DFT results

Task: estimate the HSE06 result for U2CeNa3N6 (#12).
Answer: theoretical bandgap energy 2.41 eV

Q: What does TASK give for ZrHfS3Se (#6) (+2% [001] uniaxial strain)?
A: The theoretical bandgap energy is 1.58 eV.

Q: What does HSE06 give for a random alloy of Ca0.892Mg0.108O (Fm-3m)?
A: The theoretical bandgap energy is 5.47 eV.

Task: estimate the HSE06 result for PtNaRbF6 (#149).
Answer: theoretical bandgap energy 5.11 eV

Q: What does PBEsol give for CuAgLiPS4 (#39)?
A: The theoretical bandgap energy is 1.75 eV.

Q: What does r2SCAN give for NiCo2Hf3 (#65)?
A: The theoretical bandgap energy is 0.00 eV.

Task: estimate the r2SCAN result for V3Si2O8 (#14).
Answer: theoretical bandgap energy 0.00 eV

Q: What does r2SCAN give for GaCdTiMg (#47) (biaxial ε∥ = -1.5%, (010) plane)?
A: The theoretical bandgap energy is 0.00 eV.

Task: estimate the HSEsol result for Zn2Mg4As3N9 (#36).
Answer: theoretical bandgap energy 3.79 eV

Task: estimate the HSE06 result for PdCrP (#189) (parallel magnetic moments).
Answer: theoretical bandgap energy 0.00 eV

Q: What does r2SCAN give for Ta7Cu3O19 (#176) (spin polarisation off)?
A: The theoretical bandgap energy is 1.40 eV.

Task: estimate the HSE06 result for ditantalum pentoxide (#59) (+1.6% (100) biaxial strain, out-of-plane dimension fixed).
Answer: theoretical bandgap energy 4.00 eV
In experiments on unstrained Ta2O5 (phase not stated), the band gap is 4.0 eV.

Q: What does r2SCAN+U give for TiMn7Ca6Sr2O24 (#1)?
A: The theoretical bandgap energy is 0.93 eV.

Q: What does HSE06 give for perite (BiPbO2Cl)?
A: The theoretical bandgap energy is 3.16 eV.
When BiPbO2Cl (Cmcm) is measured, the optical gap is 2.45 eV (at an unstated temperature, by diffuse reflectance, on a powder).

Task: estimate the GW (G0W0 from r2SCAN) result for Bi3Sr4Li4Sb (#107) (-0.75% [100] uniaxial strain).
Answer: theoretical bandgap energy 1.48 eV

Task: estimate the r2SCAN result for the (101) surface of Ti3MoCo2 (P4/mmm) (8.6 Å film).
Answer: theoretical bandgap energy 0.00 eV

Q: What does HSE06 give for Mo2W2SeTe7 (#8) (biaxial ε∥ = -1%, (100) plane)?
A: The theoretical bandgap energy is 1.19 eV.

Q: What does r2SCAN give for Au4Cu2La (#139)?
A: The theoretical bandgap energy is 0.00 eV.

Q: What does r2SCAN give for Y2Ni3PdGa4 (P-4m2)?
A: The theoretical bandgap energy is 0.00 eV.

Task: estimate the r2SCAN result for Cd4Zn2Se5Te (P3m1) (at 1 GPa).
Answer: theoretical bandgap energy 0.35 eV

Q: What does HSE06 give for C16H14ClNO4 (#2)?
A: The theoretical bandgap energy is 2.87 eV.

Task: estimate the r2SCAN+rVV10 result for C4H7N3O4S (P21/c).
Answer: theoretical bandgap energy 3.19 eV

Q: What does r2SCAN give for TlRb3F6 (#139)?
A: The theoretical bandgap energy is 3.73 eV.

Task: estimate the HSE06 result for Rh2LaP (#65).
Answer: theoretical bandgap energy 0.00 eV